Calculated properties

We ran HSEsol on LuGa2Al2 (I4/mmm) (+2% biaxial strain in the (001) plane) and found that its theoretical band gap is 0.00 eV. When Al4BAs3Sb2 (R3m) (at 2 GPa) is calculated with MS-PBEl, the theoretical band gap is 0.00 eV. We ran HSE06 on CaSc2Ir3 (P4/mmm) and found that its theoretical band gap is 0.00 eV. When distrontium copper trioxide (Immm) is calculated with r2SCAN+U, the theoretical band gap is 1.74 eV. Experimentally, Sr2CuO3 (Immm) has a band gap of 1.5 eV (single-chain cuprate). We ran HSE06 on Ge2SeTe (Pmc21) and found that its theoretical band gap is 1.05 eV. We ran PBEsol+DMFT on BaRuNi3O8 (R-3m) and found that its theoretical band gap is 0.00 eV. When Ca2IrAgC (P4/mmm) is calculated with HSEsol, the theoretical band gap is 0.00 eV. We ran HSE06 on Li2Mg2SbAs (P4mm) and found that its theoretical band gap is 1.23 eV. We ran r2SCAN on lithium nickel dioxide (C2/m) and found that its theoretical band gap is 0.00 eV. As measured, LiNiO2 (R-3m) has a band gap of 0.4 eV (powder). When Ru3Pd3Al5Sn (Cmm2) (-0.5% biaxial strain in the (001) plane) is calculated with PBEsol+DMFT, the theoretical band gap is 0.00 eV. We ran HSE06 on Ba4RhO6 (R-3c) and found that its theoretical band gap is 1.51 eV. When Ti2AgAu (Pmm2) (1 + 1 superlattice) is calculated with HISS, the theoretical band gap is 0.00 eV. When BaCdSbI (R-3m) is calculated with HSE06, the theoretical band gap is 0.74 eV. When ScPaVO6 (C2) is calculated with HSE06, the theoretical band gap is 2.83 eV. When CoP2 (P21/c) is calculated with PBE0, the theoretical band gap is 1.18 eV. As measured, it has a band gap of 0.34 eV (powder, temperature dependence of resistivity). We ran r2SCAN+rVV10 on C8H6AgN3 (P21/c) and found that its theoretical band gap is 2.28 eV.